Simulation summary

Mg2Pd3In (P-3m1) by r2SCAN -> resistivity times mean free path along worst axis 11.7 ×10⁻¹⁶ Ω m²
FeAl(BO3)2 (R-3) by HSE06 -> sizes of the largest moments within atomic spheres (Fe) 4.13 μB
CaIr<sub>2</sub>In<sub>3</sub> (Cmcm, no. 63) by r2SCAN -> field gradient Vzz (Ca) -4.90 ×10²¹ V/m², field gradient's asymmetry (Ca) 0.54, quadrupole coupling size (Ca) 4.83 MHz, highest NQR line (Ca) 1.00 MHz
HgSn<sub>4</sub>S<sub>8</sub> (R-3m, no. 166) by r2SCAN+rVV10 -> formation energy -0.43 eV per atom
FeSnF<sub>4</sub> (C2/c, no. 15) by r2SCAN+U -> calculated band gap 1.97 eV
K<sub>2</sub>NaCrCl<sub>6</sub> (Fm-3m, no. 225) by r2SCAN+U+rVV10 -> largest spin moment within a sphere 2.72 μB
YCu2O4 (C2/c), (111) surface, ending in O over O and YO, from the bulk band edges by HSE06 -> surface ionization energy 6.28 eV
Ti<sub>3</sub>Cu<sub>4</sub>Si<sub>2</sub> (P-62m, no. 189) by r2SCAN -> density 6.203 g/cm³, mean distance to the nearest neighbour 2.405 Å, lattice constant a 6.061 Å, lattice constant c 3.819 Å, mean distance from the Si site to its 9 nearest neighbours 2.533 Å
Zr<sub>2</sub>RhHg (P4/mmm, no. 123) by optB86b-vdW (remark: doubtful: it relaxed to a cell whose proportions differ from the given one's by over 8%) -> volume 19.5 Å³ per atom
YHfIrO6 (P-31c) by r2SCAN -> distance to the next valence band of its spin 0.31 eV
Sc<sub>2</sub>TiZn (P4/mmm, no. 123) by r2SCAN -> plasma frequency 2.41 eV, rms Fermi velocity 2.72 ×10⁵ m/s, resistivity times mean free path 25.1 ×10⁻¹⁶ Ω m², lowest plasma frequency 1.65 eV, highest plasma frequency 2.71 eV, resistivity times mean free path along best axis 20.8 ×10⁻¹⁶ Ω m²
Ga<sub>2</sub>GeO<sub>5</sub> (Cmcm, no. 63), p-type carriers by r2SCAN with spin–orbit coupling -> Seebeck coefficient at 900 K (doping 1e+18 per cm³) 814 μV/K, Seebeck coefficient at 900 K (doping 1e+19 per cm³) 615 μV/K, Seebeck coefficient at 900 K (doping 1e+20 per cm³) 418 μV/K, Seebeck coefficient at 900 K (doping 1e+21 per cm³) 226 μV/K
BaCuSeF (P4/nmm), Se on F's site by r2SCAN with HSE06 band edges -> transition level above valence band (0/-1) 0.10 eV, transition level below conduction band (0/-1) 2.45 eV
Ca<sub>2</sub>AgAuP<sub>2</sub> (C2/m, no. 12) by PET-MAD-S 1.6 (machine-learned potential) -> transverse speed of sound in a polycrystal 2.520 km/s, elastic Debye temperature 303.2 K
Sr<sub>2</sub>Pd<sub>3</sub>In<sub>6</sub> (P-62m, no. 189) by r2SCAN (remark: metallic, and in good metals electrons carry most of the heat) -> bulk over shear modulus 2.81, longitudinal sound speed 3.56 km/s, transverse sound speed 1.75 km/s, mean sound speed 1.96 km/s, Debye temperature 200 K, minimum lattice thermal conductivity 0.46 W/(m K)
(100)-oriented Zr<sub>4</sub>NbN<sub>4</sub> surface (I4/m, no. 87), 14.1 Å slab by PBEsol -> surface energy 2.27 J/m²
BaAu<sub>2</sub> (P6/mmm, no. 191) by HSE06 -> volume 28.9 Å³ per atom [experiment: volume = 27.44 Å³/atom (diffraction)]
In<sub>2</sub>Te<sub>5</sub> (diindium pentatelluride) (C2/m, no. 12), (20-1)-oriented surface, top layer Te, then Te and In, from the bulk band edges by HSE06 -> surface electron affinity 4.09 eV
rokühnite (FeCl<sub>2</sub>·2H<sub>2</sub>O) by r2SCAN+U+rVV10 -> shear modulus 10.7 GPa, Young's modulus 28.7 GPa, Poisson ratio 0.34, density 2.48 g/cm³, hydrostatic bulk modulus 25.7 GPa, universal anisotropy index 2.4 [experiment: density = 2.358 g/cm³]
LiAg<sub>5</sub>F<sub>8</sub> (C2, no. 5) by HSE06 -> calculated band gap 1.42 eV
P63/mmc BN(0001) on I-42d CuGaSe2(110), fit 3 by r2SCAN+rVV10 with HSE06 band edges -> valence offset (film less substrate) -1.64 eV, conduction offset (film less substrate) 2.51 eV
CaHf(AsO<sub>4</sub>)<sub>2</sub> (I-4m2, no. 119) by r2SCAN -> rms displacement at 298 K (O, c) 0.075 Å, rms displacement at 298 K (O, perpendicular to c) 0.096 Å
BiZr<sub>2</sub>Se<sub>6</sub> (C2/m, no. 12) by r2SCAN+rVV10 -> mean Bader basin volume (Zr) 13.4 Å³, mean Bader basin volume (Bi) 22.5 Å³, mean Bader basin volume (Se) 32.1 Å³
ZnIn<sub>2</sub>SnP<sub>4</sub> (I-4, no. 82) by r2SCANh -> formation energy -0.34 eV per atom